Crystal; Space group; Case; Method; Remark; Volume [Å³ per atom]; observed
ZnTl2GeSe4; I-42m; -; r2SCAN+rVV10; -; 25.8; -
ordered Ta0.5Nb0.5Pd; P4/mmm; -; LDA; -; 15.5; -
Ba2Pd6GeBi; C2/m; -; r2SCAN; -; 23.6; -
NH2TeF5; P21; -; r2SCAN+rVV10; -; 11.7; volume = 12.69 Å³/atom (160 K, diffraction)
Ba-Cu-Au compound BaCu5Au7; Imm2; -; r2SCAN; -; 17.0; -
W4TaGeB2; I4/mcm; -; r2SCAN; -; 13.1; -
chalcopyrite InLiTe2; -; -; vdW-DF2; -; 36.2; -
Ta-Fe-Co compound TaFeCo4; P3m1; -; r2SCAN; -; 12.3; -
yttrium gold scandium oxide (YAu3Sc2O6); P63/mcm; -; HSE06; -; 14.7; -
eta-Hf3N2; R-3m; at 4.5 GPa; rMS-RPBEl; -; 13.5; -
titanium selenide (Ti2Se); P63/mmc; -; r2SCAN; -; 17.5; Ti2Se (Pnnm): volume = 16.46 Å³/atom (diffraction)
hafnium titanium platinum antimonide (Hf2Ti4PtSb); Pm; -; SG4; -; 17.5; -
C21H36O8; P1; -; r2SCAN+rVV10; -; 8.0; -
C16H8F4I2N2O2; P-1; -; rVV10; -; 12.5; volume = 12.67 Å³/atom (90 K, diffraction)
LiO2; P42/mnm; -; MACE-MPA-0 (machine-learned potential); doubtful: it relaxed to a cell whose proportions differ from the given one's by over 8%; 10.1; LiO2 (Fm-3m): volume = 8.59 Å³/atom (diffraction)
Cr3C2; Fddd; -; r2SCAN; -; 9.8; Cr3C2 (Pnma): volume = 9.02 Å³/atom (diffraction)
cubic Laves phase Ir2La; -; -; CHGNet 0.3.0 (machine-learned potential); -; 19.5; volume = 18.92 Å³/atom (diffraction)
iron telluride (FeTe4); P21/c; -; r2SCAN+rVV10; -; 26.1; -
ZnIn3AsSe4; P1; -; r2SCAN+rVV10; -; 27.3; -
CuAl2-type Mo2B; -; -; MACE-MPA-0 (machine-learned potential); -; 12.0; volume = 12.15 Å³/atom (diffraction)
bismuth telluride (Bi2Te3); Pnma; -; r2SCAN+rVV10; -; 35.1; Bi2Te3 (R-3m): volume = 33.87 Å³/atom (diffraction)
TaGe; Fm-3m; -; LDA; -; 17.2; -
Ta2CO; P4/mmm; -; r2SCAN+rVV10; -; 11.0; -
Ta-Ti-Nb-Mo compound TaTiNbMo3; P2/m; SL with (m, n) = (1, 1); PET-MAD-S 1.6 (machine-learned potential); -; 16.6; -